We ran r2SCAN shifted to the HSE06 gap on Sr2Ti2As2OF2 (I4/mmm) and found that its refractive index at 589 nm (E ⊥ c) is 2.76 and its index of refraction for c-polarized light (589 nm) is 2.85.
We ran r2SCAN+U shifted to the HSE06 gap on Cu2Mn(AsO4)2 (P-1) and found that its refractive index at 589 nm in a direction 41° from the a axis is 2.04, its refractive index at 589 nm for light polarized at 17° to b is 2.09 and its 589 nm refractive index for polarization 47° off the c-axis is 2.17.
When Ca2VO4 (I-42d) is calculated with r2SCAN+U shifted to the HSE06 gap, the refractive index at 589 nm (E ⊥ c) is 1.88 and the index of refraction for c-polarized light (589 nm) is 1.79.
When KCdCl3 (Pnma) is calculated with r2SCAN+rVV10 shifted to the HSE06 gap, the RI at 589 nm (along a) is 1.78, the n (E ∥ b, λ = 589 nm) is 1.80 and the index of refraction for c-polarized light (589 nm) is 1.79. As measured, KCdCl3 (Pnma) has a refractive index of 1.7 (powder, at 589 nm, least principal value, grain immersion in white light) and a refractive index of 1.708 (powder, at 589 nm, middle principal value, grain immersion in white light).
When Rb2Cd2Se2S (C2/m) is calculated with r2SCAN+rVV10 shifted to the HSE06 gap, the 589 nm refractive index for polarization 17° off the c-axis is 2.26, the refractive index at 589 nm in a direction 15° from the a axis is 2.39 and the n (E ∥ b, λ = 589 nm) is 2.40.
When La3EuZr4O14 (R-3m) is calculated with r2SCAN shifted to the HSE06 gap, the refractive index at 589 nm (E ⊥ c) is 2.01 and the index of refraction for c-polarized light (589 nm) is 2.00.
When Rb2PmHoS4 (P2/m) is calculated with r2SCAN+rVV10 shifted to the HSE06 gap, the refractive index n for 589 nm light polarised normal to (001) is 2.18, the n (E ∥ b, λ = 589 nm) is 2.30 and the RI at 589 nm (along a) is 2.30.
When KTlSr2Br6 (R3) is calculated with r2SCAN+rVV10 shifted to the HSE06 gap, the refractive index at 589 nm (E ⊥ c) is 1.80 and the index of refraction for c-polarized light (589 nm) is 1.78.